First-principles data

DFT (PBEsol) run on Hf3MoC4 (space group Cmmm) finished: bulk modulus = 276 GPa
DFT (r2SCAN) run on Sc2Ir5Sn (space group Pbam) finished: bulk modulus = 228 GPa
DFT (r2SCAN) run on CuNiRhS4 (space group Imma) finished: bulk modulus = 116 GPa
HSEsol run on SmAlO3 (space group Pnma) finished: bulk modulus = 208 GPa; vs experiment: bulk modulus = 198 GPa (orthorhombic perovskite, Brillouin scattering)
SevenNet-l3i5 (machine-learned potential) run on Y3ZrO (space group Pm-3m) finished: bulk modulus = 88 GPa
DFT (r2SCAN) run on SrCoIrSi2 (space group I-4m2) finished: bulk modulus = 92 GPa
r2SCAN+U run on V4OF11 (space group P1) finished: bulk modulus = 30 GPa
DFT (r2SCAN) run on CsAg (space group Fm-3m) finished: bulk modulus = 6 GPa
DFT (r2SCAN) run on MgPtBi (space group F-43m) finished: bulk modulus = 92 GPa
DFT (r2SCAN) run on CaSc2Mg (space group P4mm) finished: bulk modulus = 38 GPa
r2SCAN+rVV10 run on MgHgO2 (space group R-3m) finished: bulk modulus = 112 GPa
DFT (r2SCAN) run on TaVGe4 (space group C2/m) finished: bulk modulus = 153 GPa
r2SCAN+rVV10 run on Y6PTe5 (space group C2/m) finished: bulk modulus = 66 GPa
DFT (r2SCAN) run on Ca5YZn6 (space group Cmmm) finished: bulk modulus = 41 GPa
DFT (r2SCAN) run on ZnPtTeO6 (space group P42nm) finished: bulk modulus = 209 GPa
r2SCAN+U run on CoCrWO6 (space group P42nm) finished: bulk modulus = 223 GPa